* orthorhombic HgCd₂Te₂Se (space group No. 36): r2SCAN+rVV10 average on-site force constant of Hg 63 N/m, average on-site force constant of Cd 79 N/m, average on-site force constant of Te 105 N/m, average on-site force constant of Se 109 N/m
* Ca2Ir4ZnAs3 (space group P-4m2): r²SCAN n(Ir 5d) per atom summed over filled states 8.2, mean energy of the filled iridium 5d states measured from the Fermi level -3.05 eV, n(Zn 3d) per atom summed over filled states 10, mean energy of the filled zinc 3d states measured from the Fermi level -7.52 eV, n(As 4s) per atom summed over filled states 1.6, mean energy of the filled arsenic 4s states measured from the Fermi level -12.49 eV
* HfO2, Sc migration by the vacancy mechanism, polar orthorhombic, on Hf's site, paired with a vacancy of Hf, charge -5: RPA+ on HSE06's orbitals (remark: The guest and the vacancy have formal charges of one sign, so they may repel, and be kept together only by the definition; The r2SCAN search in 96 sites also met a path whose top is at only about 2.2 eV; this method missed its lab check) migration barrier along [0 0 1] 2.84 eV
* Cu₀.₃₇₅Ag₀.₆₂₅AlSe₂ (space group No. 122), chemically disordered alloy: r²SCAN average Cu–Se nearest-neighbor distance 2.45 Å, average Ag–Se nearest-neighbor distance 2.64 Å
* stibivanite-2O (VSb₂O₅): r2SCAN+U ΔEf -1.87 eV per atom
* monoclinic AgCdGa₆Te₁₀ (space group No. 5): r2SCAN+rVV10 density 5.78 g/cm^3, energy relative to competing phases 23 meV atom⁻¹, E_coh per atom 3.02 eV per atom
* rock-salt scandium arsenide (space group No. 225), inner-shell 2p3/2 electrons of Sc atoms: HSE (remark: The crystal has few states at the Fermi level, so the lifted electron may raise that level in the supercell, and the energy with it. In r2SCAN such crystals' lines lay up to 0.8 eV above those with the electron taken out) Fermi-level-referenced binding energy (BE) 399.34 eV
* monoclinic NaCeIn₂Cl₆ (space group No. 12): HSE calculated lowest direct bandgap 4.03 eV
* tetragonal strontium thioaluminate (SrAl₂S₄) (space group No. 97): TASK (remark: doubtful) me* 0.57 m₀
* Zr2TiAu (space group P4/mmm), -1.6% biaxial strain in the (100) plane: optB86b-vdW average volume per atom 19.4 A^3/atom
* orthorhombic FeSbTe (space group No. 31): r²SCAN magnitude of the Fe spin magnetic moment with spin-orbit coupling 1.55 μ_B
* L10 IrMn (space group No. 123), +1.5% uniaxial strain along [001]: r²SCAN average volume per atom 13.7 A^3/atom [lab value: unstrained IrMn (P4/mmm): volume 13.53 Å³/atom (diffraction)]
* monoclinic Sb₂OSe₂ (space group No. 12): r2SCAN+rVV10 modulus of rigidity 19.8 GPa, elastic modulus 48.6 GPa, Poisson ratio (ν) 0.23, density 5.80 g/cm^3, inverse volume compressibility 26.7 GPa, elastic anisotropy (universal index) 3.1
* orthorhombic antiperovskite Ca₃GeO (space group No. 62), inner-shell 2p3/2 electrons of Ca atoms: HSE core-electron binding energy (CEBE) measured from the VB top 345.28 eV
* orthorhombic Cd₄OS₃ (space group No. 31), N_{O}, in the growth that favours it most: r2SCAN with HSE06 band edges formation energy E_f of the defect with charge +1 for a Fermi level at the top of the valence band 3.20 eV, formation energy E_f of the defect with charge 0 for a Fermi level at the top of the valence band 3.09 eV, formation energy E_f of the defect with charge -1 for a Fermi level at the top of the valence band 4.08 eV
* monoclinic Ti₃Te (space group No. 11): r²SCAN modulus of rigidity 50.6 GPa, elastic modulus 130 GPa, Poisson ratio (ν) 0.28, density 6.02 g/cm^3, inverse volume compressibility 97.8 GPa, elastic anisotropy (universal index) 1.3
* NaCl-type TbTe(100)/cubic Y₃Al₅O₁₂(100) stack: r2SCAN+rVV10 (remark: this method failed a lab check: work of separation) interfacial work of separation 1.06 J m⁻²
* rhombohedral Pt₃Te₄(0001)/cubic ZnSe(111)A stack: r2SCAN+rVV10 d_min (film–substrate) 2.84 Å, interface dipole potential step ΔV -0.278 eV
* tetragonal CaFeAgP (space group No. 129): r²SCAN (remark: metallic, and in good metals electrons carry most of the heat) K/G 2.66, compressional wave velocity 4.30 km/s, vt 2.15 km/s, vm 2.41 km/s, Debye characteristic temperature 269 K, κ_min 0.67 W/(m K)
* LaMn4Si2 (space group Cmmm): r²SCAN EFG tensor eigenvalue Vzz for La 1.32 ×10²¹ V/m², ηQ(La) 0.34, magnitude of the La quadrupole coupling constant 6.56 MHz, highest ν_NQR(La) 1.39 MHz, EFG tensor eigenvalue Vzz for Si 3.08 ×10²¹ V/m², ηQ(Si) 0.03
* amorphous SiO₂/largely crystalline HfO₂ with a layer of Be-Ce oxide containing 75% Be and 25% Ce: r²SCAN (remark: a learned potential made the glass) threshold-voltage change (ΔVTH) -0.100 V, thickness gain 1.576 Å, formation energy per cation from the crystalline oxide 0.473 eV
* hexagonal yttrium(III) oxide (space group No. 164): r²SCAN modulus of rigidity 52.1 GPa, elastic modulus 140 GPa, Poisson ratio (ν) 0.35, density 5.54 g/cm^3, inverse volume compressibility 147 GPa, elastic anisotropy (universal index) 5.5 [lab value: Y2O3 (Ia-3): shear modulus 67 GPa, Young's modulus 173 GPa (polycrystal, 293 K), Poisson's ratio 0.3 (polycrystal, 99.99% dense, ultrasonic pulse-echo), bulk modulus 148.9 GPa (polycrystal, 99.7% dense, ultrasonic); Y2O3 (cubic, Ia-3): density 5.03 g/cm³ (theoretical density)]
* tetragonal SrNiRhGa₂ (space group No. 119): r²SCAN imaginary part of the interband dielectric function at 0.5 eV 50, imaginary part of the interband dielectric function at 0.75 eV 40, imaginary part of the interband dielectric function at 1 eV 26, imaginary part of the interband dielectric function at 1.25 eV 25, imaginary part of the interband dielectric function at 1.5 eV 26, imaginary part of the interband dielectric function at 2 eV 16
* triclinic CaFe(NO)(CN)₅·4H₂O (space group No. 2): r2SCAN+rVV10 average volume per atom 11.5 A^3/atom [lab value: volume 12.40 Å³/atom (diffraction)]